First-principles data

NaAsCO in R3m was studied in DFT (PBE) (remark: doubtful: it relaxed to a cell whose proportions differ from the given one's by over 8%), where its mean atomic volume equals 33.0 Å^3/atom.
tetragonal ZrSiS in P4/nmm was studied in DFT (PBE), where its bulk modulus equals 126 GPa. As measured, it has a bulk modulus of 141 GPa (tetragonal PbFCl-type, high-pressure synchrotron XRD).
Within DFT (r2SCAN), tetragonal Hf3Co4Sn in P4/mmm is found to have a magnetic moment per atom of 0.50 μB per atom.
Within r2SCAN with independent particles and HSE06's gap, at 589 nm, TlHg2GaSe4 in I222 (gap: HSE06, wavelength: 589, thickness: 500) is found to have an index of refraction at λ = 589 nm (if hν is below the direct bandgap) of 2.93 and a birefringence at 589 nm (if below the direct band gap) of 0.502.
Within DFT (PBE), orthorhombic ZnBe2Cl6 in Fdd2 is found to have a theoretical density of 2.01 g/cc, an energy above the convex hull of competing phases of 8 meV/atom and an E_coh of 3.28 eV/atom.
The (010) surface plane of orthorhombic Mn3GaAl5Ge in Cmcm was studied in RPBE, where its adsorption energy of atomic chlorine at the GGA-RPBE level equals -0.71 eV.
Within DFT (r2SCAN), monoclinic SrFe(CN)4 in C2/m (remark: the magnetic order is undecided) is found to have a magnetic moment per atom of 0.00 μB per atom.
Within DFT (r2SCAN), CeNiZn in P-62m is found to have a mean atomic volume of 18.0 Å^3/atom.
rhombohedral graphitic C3N4 was studied in r2SCAN+rVV10, where its computed Kane energy E_P of the lowest direct interband transition equals 0.04 eV.
Within DFT (PBEsol), B2 ScRu in Pm-3m (-0.5% biaxial strain in the (001) plane) is found to have a mean atomic volume of 15.8 Å^3/atom. Experiment gives unstrained ScRu (Pm-3m) a volume of 16.43 Å³/atom (diffraction).
cubic SrZrO3 in Pm-3m was studied in DD-r2SCANH with spin-orbit coupling, where its lowest direct band-to-band transition energy minus band gap in DD-r2SCANH equals 0.36 eV.
Within PET-OMat-S (machine-learned potential), 4H-Ge in P63/mmc is found to have an energy difference ΔE with respect to the P43212 phase of -130.7 meV/atom.
Cs2CuVS4 in Fddd was studied in r2SCAN+rVV10, where its enthalpy of formation equals -1.25 eV/atom.
rhombohedral ordered Zr0.5Hf0.5N in R-3m was studied in PET-OMAD-S (machine-learned potential) (remark: without LO-TO splitting), where its maximum zone-center phonon frequency (no LO-TO splitting) equals 559 cm^-1.
Within DFT (r2SCAN), orthorhombic ZrNiPt2 in Cmcm is found to have a mean atomic volume of 15.2 Å^3/atom.
tetragonal Li3MgCd2P3 in I-4m2 was studied in hybrid DFT (HSE06), where its computed energy gap equals 1.96 eV.
monoclinic Na5Lu3Fe2O10 in C2/m (double counting: following, kelvin: 600) was studied in PBEsol+DMFT at 600 K with no U on the anions, paramagnetic, where its DMFT gap in the paramagnetic phase equals 2.9 eV, its maximum persistent local magnetic moment along one axis in the paramagnetic state (DMFT) equals 4.7 μB and its largest DMFT instantaneous local moment m_inst along the spin quantisation axis equals 4.70 μB.
trigonal RbSn2I2F in P-3m1 was studied in r2SCAN+rVV10, where its enthalpy of formation equals -1.02 eV/atom.
Within GW (G₀W₀@r2SCAN), rhombohedral BaHgO2 in R-3m (start: r²SCAN) is found to have a computed energy gap of 4.62 eV.
face-centered cubic Al (-1% uniaxial strain parallel to [110]) was studied in DFT (PBEsol), where its ρ(300 K) equals 2.3 micro-ohm cm. In experiments on unstrained Al (Fm-3m), the resistivity is 2.65 μΩ cm (polycrystal, 293 K, handbook value).
Within r2SCAN+rVV10, trigonal In3TaF6 in P-31m is found to have a hyperbolic window width ΔE of 4.54 eV, a CIE 1976 a,b chroma of 1, a L* of 84, an a* (+ red, − green) of 0.00, a b* component in CIE L*a*b* color space of 1 and a smallest eigenvalue of the plasma frequency tensor of 1.06 eV.
Cr2Nb2Si2N7 in P-3m1 was studied in DFT (r2SCAN), where its magnetic moment per atom equals 0.00 μB per atom.
hexagonal Li2YCu2Si2 in P63mc was studied in DFT (r2SCAN), where its enthalpy of formation equals -0.46 eV/atom.
tetragonal ordered Hf0.5Ti0.5B in P4/mmm (fixed HfTiC2 cell) was studied in DFT (r2SCAN), where its electronic density of states near the Fermi level (within about 0.2 eV) equals 0.482 states/eV per atom, its Fermi-surface average of v_F equals 7.061 10⁵ m/s, its intraband plasma frequency ω_p (isotropic average) equals 7.647 eV, its in-plane Drude plasma frequency equals 7.589 eV, its c-axis unscreened plasma energy equals 7.761 eV and its mean ρ_0 × λ over crystal directions equals 6.191 10⁻¹⁶ Ω m².